First-principles data

[DFT-r2SCAN] Na2Be4O5 (space group Cm) (remark: without LO-TO splitting): highest zone-center phonon = 1070 cm-1
[AM05] CsK2P (space group Fm-3m) (remark: without LO-TO splitting): highest zone-center phonon = 124 cm-1
[PET-MAD-S 1.6+D3(BJ) (machine-learned potential)] BAlP2 (space group P3m1) (remark: without LO-TO splitting): highest zone-center phonon = 706 cm-1
[EAM (force field)] TiWCuNi (space group F-43m) (remark: without LO-TO splitting): highest zone-center phonon = 279 cm-1
[DFT-PBEsol] Ga3P2Sb (space group I-4m2) (remark: without LO-TO splitting): highest zone-center phonon = 343 cm-1 [lab value: Ga3P2Sb (alloy, F-43m): highest zone-centre phonon = 335 cm⁻¹ (film, Raman scattering)]
[PET-MAD-S 1.6 (machine-learned potential)] BeZnSeTe (space group P3m1) (remark: without LO-TO splitting): highest zone-center phonon = 497 cm-1
[r2SCAN+rVV10] Li3Br3(ClO2)2 (space group P2) (remark: without LO-TO splitting): highest zone-center phonon = 837 cm-1
[DFT-r2SCAN] La3O3(BO3) (space group Cmc21) (remark: without LO-TO splitting): highest zone-center phonon = 1180 cm-1
[DFT-PBEsol] wurtzite CdO (remark: without LO-TO splitting): highest zone-center phonon = 436 cm-1 [lab value: CdO (rocksalt, Fm-3m): highest zone-centre phonon = 262 cm⁻¹ (infrared measurements)]
[DFT-PBEsol] CaNi2Ge2 (space group I4/mmm) (remark: without LO-TO splitting): highest zone-center phonon = 263 cm-1
[r2SCAN+rVV10] Tl2SeO3 (space group P-3) (remark: without LO-TO splitting): highest zone-center phonon = 784 cm-1
[DFT-PBEsol] Cu2InScO4 (space group P-3m1) (remark: without LO-TO splitting): highest zone-center phonon = 729 cm-1